[measured] Ag9Bi2O6 (Cmcm, Z = 8, diffraction): unit cell volume = 3620 Å³
[measured] Cs2S (Pnma, 12 atoms per cell, diffraction): unit cell volume = 479 Å³